Computed values

monoclinic RhMnCa2O6 in P21/m, no. 11 was studied in r2SCAN+U, where its ρλ product along the least favorable axis equals 79.6 ×10⁻¹⁶ Ω m² and its transport spin polarization equals 100 %.

tetragonal ordered Sn0.5Si0.5O2 in I-4, no. 82 was studied in HSE06+BSE, where its lowest direct exciton binding energy equals 1.541 eV, its lowest bright exciton energy equals 4.139 eV and its 589 nm refractive index with excitonic contributions included equals 1.699.

Within r2SCAN+rVV10, Ba3CdU2S9 in P-3m1 is found to have a net spin moment of 0.00 Bohr magnetons per atom.

Within DFT (r2SCAN), Y4Sb3S in Pmm2 is found to have an electronic density of states near the Fermi level (within about 0.2 eV) of 0.338 states/eV per atom.

tetragonal Al8Co4Sr in I4/mmm, no. 139 was studied in DFT (r2SCAN), where its relative change in magnetic moment per unit volumetric strain, (dM/M)/(dV/V) equals 1.85 and its bulk modulus equals 114 GPa.

triclinic C9H19Br2N3O5Pt in P-1, no. 2 was studied in r2SCAN+rVV10, where its energy above the convex hull equals 195 meV per atom, its atomization energy per atom equals 4.31 eV atom⁻¹, its crystal density equals 2.63 g/cm^3 and its formation energy with SOC equals -0.423 eV atom⁻¹.

I replacing O in amorphous Al2HfO5 was studied in hybrid DFT (HSE06) (remark: this method missed its lab check; a learned potential made the glass; only 3 of 6 sites gave a value), where its σ of the vertical level E − E_V over sites, q = 0 → +1 equals 0.35 eV.

Within r2SCAN+U, MnP2O7 in P-1 is found to have an electron effective mass m* of 1.80 m_e.

tetragonal Ru2LaAs2 in P4/nmm, no. 129 was studied in DFT (r2SCAN), where its L* equals 75, its CIELAB red-green coordinate a* equals -1, its CIELAB b* (+ yellow, − blue) equals 10 and its C* value in CIELAB color space equals 10.

Within DFT (r2SCAN), CeFeGe3 in I4mm (-2% uniaxial strain along [001]) is found to have a wavenumber of the lowest-lying optical phonon at the Brillouin zone centre (negative if imaginary) of 105.2 cm⁻¹.

Hole carriers in tetragonal AlCuGeSe4 in I-4, no. 82 was studied in r2SCAN with spin–orbit coupling (remark: The undoped crystal's own electrons and holes change the coefficient by 10 μV/K or more up to 10¹⁸ per cm³ at 900 K, and the second set's often at heavier doping and lower temperature too. Those values hang on the gap, and on giving electrons and holes the same relaxation time. r2SCAN usually makes a gap too narrow. HSE06 gives these bands a gap of 1.95 eV), where its Seebeck coefficient S at T = 300 K and doping concentration 1e+18 cm⁻³ equals 588 μV/K, its Seebeck coefficient S at T = 300 K and doping concentration 1e+19 cm⁻³ equals 396 μV/K, its Seebeck coefficient S at T = 300 K and doping concentration 1e+20 cm⁻³ equals 233 μV/K and its Seebeck coefficient S at T = 300 K and doping concentration 1e+21 cm⁻³ equals 111 μV/K.

Within DFT (r2SCAN), a random alloy of Zr5ZnSn2.167Sb0.833 in P63/mcm is found to have an atomic volume of 21.2 Å^3/atom.

amorphous Ge2SeS was studied in r2SCAN+rVV10 (remark: a learned potential made the glass), where its ion-clamped dielectric constant equals 10.2 and its ε(0) equals 18.6.

Within r2SCAN with spin–orbit coupling, hexagonal AgTmSi in P-62m, no. 189 (remark: The undoped crystal's own electrons and holes change the coefficient by 10 μV/K or more up to 10²¹ per cm³ at 300 K, up to 10²¹ at 600 K and up to 10²¹ at 900 K, and the second set's often at heavier doping and lower temperature too. Those values, of which some even have their sign reversed, hang on the overlap, and on giving electrons and holes the same relaxation time. r2SCAN can close a real gap. In the DFT code and without spin-orbit coupling, HSE06 gives these bands no gap) is found to have an undoped electrical conductivity over relaxation time along the a axis at 300 K of 26 ×10¹⁸ per Ω m s, an undoped electrical conductivity over relaxation time along the a axis at 600 K of 28 ×10¹⁸ per Ω m s, an undoped electrical conductivity over relaxation time along the a axis at 900 K of 31 ×10¹⁸ per Ω m s, an undoped electrical conductivity over relaxation time along the c axis at 300 K of 75 ×10¹⁸ per Ω m s, an undoped electrical conductivity over relaxation time along the c axis at 600 K of 82 ×10¹⁸ per Ω m s and an undoped electrical conductivity over relaxation time along the c axis at 900 K of 91 ×10¹⁸ per Ω m s.

AgAlTe2(110) with a NiAl(110) overlayer, fit 2 was studied in r2SCAN+rVV10, where its shortest interatomic distance across the interface equals 2.38 Å and its interface dipole potential step ΔV equals 0.485 eV.

Within TASK, tetragonal ordered Ge0.375Si0.625 in P-4m2, no. 115 (+3.6% biaxial (110) strain at constant perpendicular cell length) is found to have a theoretical bandgap of 0.79 eV.

rhombohedral yttrium fluorosulfide (YSF) in R-3m, no. 166 (at T = 600 K) was studied in DFT (r2SCAN), where its 50% quantile of the κ_L-weighted phonon frequency distribution equals 65 cm⁻¹ and its 90% quantile of the κ_L-weighted phonon frequency distribution equals 174 cm⁻¹.

Within r2SCAN with HSE06 band edges, B replacing C in 24R-silicon carbide (Wyckoff position 3a (0, 0, 0.24)) is found to have an emission FWHM at 300 K for electron capture in charge state 0 of 0.42 eV.

trigonal ScSiTe3 in P-31m, no. 162 was studied in r2SCAN+rVV10, where its E(VB) − E(VB−1) equals 0.00 eV.

In experiments on NbGe2 (P6222), the band gap is 0 eV (a metal, no gap). NbGe2 in P6222 was studied in hybrid DFT (HSE06), where its theoretical bandgap equals 0.00 eV.

Electrons in the conduction band of cubic RhBiSe in P213, no. 198 was studied in HSE06 with spin–orbit coupling, where its Seebeck coefficient S at T = 900 K and doping concentration 1e+18 cm⁻³ equals 104 μV/K, its Seebeck coefficient S at T = 900 K and doping concentration 1e+19 cm⁻³ equals -81 μV/K, its Seebeck coefficient S at T = 900 K and doping concentration 1e+20 cm⁻³ equals -340 μV/K and its Seebeck coefficient S at T = 900 K and doping concentration 1e+21 cm⁻³ equals -169 μV/K.

Within DFT (r2SCAN), KIO3 in R3c is found to have a m_h* (ab plane) of 1.2 m_e and an effective hole mass along the crystallographic c axis of 1.1 m_e.

Within r2SCAN with HSE06 band edges, the Fe3Si/Ge(110) metal-semiconductor junction is found to have an n-SBH of 0.379 eV and a p-SBH of 0.274 eV.

Within ωB97X, tetragonal SnMg4SiO8 in I-4, no. 82 is found to have a theoretical bandgap of 9.71 eV.

rhombohedral Tl4CdSb4Se in R3m, no. 160 was studied in SevenNet-l3i5 (machine-learned potential), where its second-order elastic constant C44 equals 7.51 GPa, its Hill-averaged Poisson ratio equals 0.395, its polycrystalline P-wave velocity equals 2.565 km/s, its polycrystalline shear wave velocity equals 1.069 km/s and its Debye temperature from elastic constants equals 107.7 K.

Within DFT (r2SCAN), RbNaBi2O4 in C2 is found to have a conduction-band density-of-states effective mass of 1.0 m_e, an effective conduction band density of states (300 K) of 2.6e+19 cm⁻³, a gap to the next-higher conduction band of 1.10 eV, a hole effective mass m_p* of 2.0 m_e, a density of states effective mass of holes of 2.7 m_e and a N_v at 300 K of 1.1e+20 cm⁻³.

Within GFN1-xTB (tight binding), orthorhombic ordered Si0.5Ge0.5 in Pnnm, no. 58 (same cell size and shape as SiSn) is found to have a bulk modulus B of 55 GPa.

F-43m ErNiSb(110) on P3121 Te(10-10) was studied in r2SCAN+rVV10 with HSE06 band edges (remark: 4f levels left out), where its E_v(film) - E_v(substrate) equals 0.266 eV and its E_c(film) - E_c(substrate) equals 0.251 eV.

monoclinic K2H2SSe in Pm, no. 6 was studied in rSCAN (remark: doubtful: it includes the strain energy of another functional's geometry), where its heat of formation equals -0.86 eV atom⁻¹.

Within DFT (r2SCAN), tetragonal NiSr2H5 in I4mm, no. 107 is found to have a m_h* (ab plane) of 1.6 m_e and an effective hole mass along the crystallographic c axis of 25 m_e.

La2Pd4AuSb3 in P-4m2 was studied in DFT (r2SCAN), where its ε_2^inter(3 eV) equals 11 and its ε_2^inter(5 eV) equals 7.2.

Within hybrid DFT (HSE06), the (110) face of cubic rubidium dodecahydro-closo-dodecaborate (Rb2B12H12) in Fm-3, no. 202 (terminated by H (out of B2H3) over 2 H, B, B2H2 (out of B2H3) and B2H, from the bulk band edges) is found to have an E_vac − E_VBM of 8.08 eV.